- La2Au3Zn4In (space group P-4m2): r²SCAN reflectivity for light of wavelength 450 nm 47 %, reflectivity for light of wavelength 550 nm 56 %, reflectivity for light of wavelength 633 nm 62 %, reflectivity for light of wavelength 650 nm 63 %
- monoclinic Y2MgVO6 (space group P21/c): HSE06 computed band gap 2.97 eV
- monoclinic cesium manganate(VI) (Cs2MnO4) (space group Cc): HSE06 computed band gap 2.06 eV
- Ta2NbSi2C5 (space group P3m1): PET-MAD-S 1.6 (machine-learned potential) lowest q = 0 optical phonon frequency ν_opt (minus sign if imaginary) 72.93 cm^-1
- cubic Cs2NaRhF6 (space group Fm-3m), (001) in-plane biaxial strain of +3%: r²SCAN static k value 7.6
- monoclinic Sr2Ag2In (space group C2/c): PET-MAD-S 1.6 (machine-learned potential) E_f -0.40 eV/atom
- tetragonal Cs3Hg2Cl2F5 (space group I4/mmm): r2SCAN+rVV10 mean atoms-in-molecules (AIM) charge on Cs 0.89 e, mean atoms-in-molecules (AIM) charge on Hg 1.20 e, mean atoms-in-molecules (AIM) charge on Cl -0.64 e, mean atoms-in-molecules (AIM) charge on F -0.76 e
- tetragonal VMo7 (space group P4/mmm): r²SCAN mean atoms-in-molecules (AIM) charge on V 0.75 e, mean atoms-in-molecules (AIM) charge on Mo -0.11 e
- orthorhombic SrMgO2 (space group Pnma): r²SCAN effective mass of holes in the a direction 0.95 mₑ, b-axis hole effective mass 14 mₑ, hole eff. mass (c direction) 15 mₑ
- triclinic C14H11Br2Cu2N5 (space group P-1): r2SCAN+rVV10 E_f -0.06 eV/atom
- Ca2LaAgF8 (space group I4/mmm): r²SCAN K0 83 GPa
- monoclinic RbNaPbSe2 (space group C2/m): r2SCAN+rVV10 electron occupation of the 4p subshell per rubidium atom 6.0, normalized first moment of the occupied Rb 4p projected density of states about the VBM -11.12 eV, electron occupation of the 6s subshell per lead atom 1.9, normalized first moment of the occupied Pb 6s projected density of states about the VBM -7.20 eV, electron occupation of the 6p subshell per lead atom 1.7, electron occupation of the 4p subshell per selenium atom 5.0
- monoclinic LiTa3O8 (space group C2/c), electrons in the conduction band: r2SCAN+SOC thermopower at 600 K for a doping level of 1e+18 cm⁻³ -685 μV K⁻¹, thermopower at 600 K for a doping level of 1e+19 cm⁻³ -487 μV K⁻¹, thermopower at 600 K for a doping level of 1e+20 cm⁻³ -291 μV K⁻¹, thermopower at 600 K for a doping level of 1e+21 cm⁻³ -109 μV K⁻¹
- IrRhGa4 (space group P4/mmm): PET-OMAD-S (machine-learned potential) E_f -0.36 eV/atom
- monoclinic Ca2Mg5Si8O22(OH)2 (space group C2/m): r²SCAN mh* (28° from c*) 2.0 mₑ, hole effective mass along a direction 3° from [10−1] 12 mₑ
- tetragonal CaAl2Te4 (space group P4/nbm), Te self-interstitial: r2SCAN+rVV10 with HSE06 band edges N_unpaired (q = +2) 0.00, N_unpaired (q = +1) 1, N_unpaired (q = 0) 0.00, N_unpaired (q = -1) 1
- La2Mg3Zn (space group R-3m): r²SCAN absolute value of the nuclear quadrupole coupling constant of magnesium 3.91 MHz, highest-frequency Mg NQR line 1.16 MHz, Vzz at the Zn nucleus 3.23 ×10²¹ V/m², asymmetry parameter of the electric field gradient at Zn 0.00, absolute value of the nuclear quadrupole coupling constant of zinc 9.54 MHz, highest-frequency Zn NQR line 2.86 MHz
- AgZr6Al (space group P4/mmm), on the lattice of MgZr6Al: PBEsol room-temperature resistivity 69.9 μΩ-cm
- monoclinic In2Sn2Se5 (space group C2/m): r2SCAN+rVV10 K0 26 GPa
- tetragonal Sr3Sn2O7 (space group I4/mmm): r²SCAN cell volume per atom 14.2 Å³ per atom [expt.: Sr3Sn2O7 (Cmcm): volume = 14.12 Å³/atom (diffraction)]
- tetragonal Sr2MgAg (space group P4/mmm): r²SCAN absolute value of the nuclear quadrupole coupling constant of magnesium 0.597 MHz, highest-frequency Mg NQR line 0.179 MHz, Vzz at the Ag nucleus -2.94 ×10²¹ V/m², asymmetry parameter of the electric field gradient at Ag 0.00
- triclinic C15H10BBrF2N2 (space group P-1): r2SCAN+rVV10 ⟨V_Bader⟩(C) 10.5 Å3, ⟨V_Bader⟩(H) 6.1 Å3, ⟨V_Bader⟩(B) 1.2 Å3, ⟨V_Bader⟩(N) 12.3 Å3, ⟨V_Bader⟩(Br) 38.8 Å3, ⟨V_Bader⟩(F) 16.4 Å3
- SrLaMnTaO6 (space group Pc): r2SCAN+U second-order elastic constant C46 0.0 GPa
- cubic BiRhSe (space group P213), N-for-Se substitution, defect formation energy minimized over growth conditions: r2SCAN with HSE06 band edges energy of formation for net charge +1 with the electron chemical potential at the VBM 3.52 eV, energy of formation for net charge 0 with the electron chemical potential at the VBM 3.89 eV, energy of formation for net charge -1 with the electron chemical potential at the VBM 4.42 eV
- tetragonal Ca2Fe2OS2F2 (space group I4/mmm): PET-OMat-S (machine-learned potential) lowest q = 0 optical phonon frequency ν_opt (minus sign if imaginary) 23.84 cm^-1
- orthorhombic InGaN2 (space group Pna21), carriers: electrons: HSE06 with spin-orbit coupling where it matters, at 300 K HSE06 electron DOS mass 0.14 mₑ
- sphalerite (zinc monosulfide), S-site vacancy, defect formation energy minimized over growth conditions: r2SCAN with HSE06 band edges defect formation energy with EF halfway between the VBM and CBM 2.17 eV
- amorphous Fe0.65Zr0.05B0.17P0.13: r²SCAN (remark: a learned potential made the glass) harmonic cV at 500 K 0.502 kJ/(kg K), harmonic cV at 600 K 0.511 kJ/(kg K)
- Pb-ended PbTiO3(100)–Ru(0001) interface: r2SCAN+rVV10 equilibrium interface separation deq 2.26 angstrom
- Pd6GaBi (space group P4/mmm): r²SCAN ⟨V_Bader⟩(Pd) 16.1 Å3, ⟨V_Bader⟩(Ga) 12.2 Å3, ⟨V_Bader⟩(Bi) 18.3 Å3
- rhombohedral Sr3CaAu6Sn4 (space group R-3m): r²SCAN real permittivity ε′ at 633 nm -2.8, imaginary part of the relative permittivity at 633 nm 19
- monoclinic Cr2TaTe6 (space group C2/m): r2SCAN+rVV10 Cr magnetic moment 3.01 Bohr magnetons, Ta magnetic moment 0.12 Bohr magnetons